At the r²SCAN level, Sr2HgO2Br2 in C2/m shows a bulk modulus of 44 GPa.
According to r2SCAN+rVV10, Rb3NaTh3S8 in R-3m has a nearest neighbours (Th–S) of 2.77 Å, a nearest neighbours (Na–S) of 2.93 Å and a nearest neighbours (Rb–S) of 3.31 Å.
According to r2SCAN shifted to the HSE06 gap, RbNbO(P2O7) in P21/c has a refractive index at long wavelengths of 1.66, an electronic permittivity of 2.76, a refractive index at 589 nm of 1.68, a birefringence at long wavelengths of 0.054, a birefringence at 589 nm of 0.055 and a Abbe number of 41.
At the r²SCAN level, Mg2Pt3Al in Cmmm shows a bulk modulus of 155 GPa.
According to r²SCAN, LuHS in P-6m2 has a field gradient Vzz (Lu) of 8.25 ×10²¹ V/m², a field gradient's asymmetry (Lu) of 0.00, a quadrupole coupling size (Lu) of 696 MHz, a highest NQR line (Lu) of 149 MHz, a field gradient Vzz (H) of -0.61 ×10²¹ V/m² and a field gradient's asymmetry (H) of 0.00.
According to r²SCAN, Ti6ON2 in P-31m has a resistivity at 300 K of 49 μΩ cm.
At the r2SCAN + SOC level, LaYCu2O2Se2 in P4mm shows a undoped carriers of each sign (900 K) of 2.4e+15 per cm³.
According to r²SCAN, LiTaN2 in C2/c has an electron mass (at 8° from a) of 0.27 m_e, an electron mass (along b) of 0.66 m_e and an electron mass (at 8° from the normal to the ab plane) of 1.5 m_e.
According to HSE06, neutral antisite germanium on the carbon sublattice in Ge3Si2C in P3m1 (54-atom cell) has a density of states within about 0.4 eV of the Fermi level of 0.055 states/eV per atom.
At the r2SCAN+rVV10 level, Pt3P4 in P21/c (no spin) shows a volume of 16 Å³ per atom.
According to r²SCAN, Hf2Bi in I4/mmm has an electrons per atom (filled shells, Hf 5d) of 3.1, a band centre from the Fermi level (filled shells, Hf 5d) of -2.06 eV, an electrons per atom (filled shells, Bi 6s) of 1.6, a band centre from the Fermi level (filled shells, Bi 6s) of -12.01 eV, an electrons per atom (filled shells, Bi 6p) of 3.5 and a band centre from the Fermi level (filled shells, Bi 6p) of -3.87 eV.
According to HSEsol, CsMg4P3 in P4/mmm (remark: without LO-TO splitting) has a highest zone-center phonon frequency of 368 cm⁻¹.
At the HSE06 level, a vacancy of Si next to interstitial H in HfSiO4 in I41/amd (remark: the host may rearrange around v_Si–H_i(+1)) shows a net spin moment (charge +1) of 0 μB.
At the HISS+SOC level, a (11-20) surface slab of Mg2YAs2 (about 11 Å thick (on the ordered crystal's own axes)) shows a work function of 3.3 eV.
According to r²SCAN, SrCdTi2O6 in C2/c has an electrons per atom (filled shells, Cd 4d) of 9.9, a band centre from the valence band top (filled shells, Cd 4d) of -6.36 eV, an electrons per atom (filled shells, Ti 3d) of 2.0, a band centre from the valence band top (filled shells, Ti 3d) of -2.64 eV, an electrons per atom (filled shells, O 2p) of 5.0 and a band centre from the valence band top (filled shells, O 2p) of -1.85 eV.
At the r²SCAN level, LaLuO3 in R-3c shows a calculated band gap of 4.3 eV. When LaLuO3 (Pnma) is measured, the optical gap is 5.6 eV (at an unstated temperature, on a single crystal).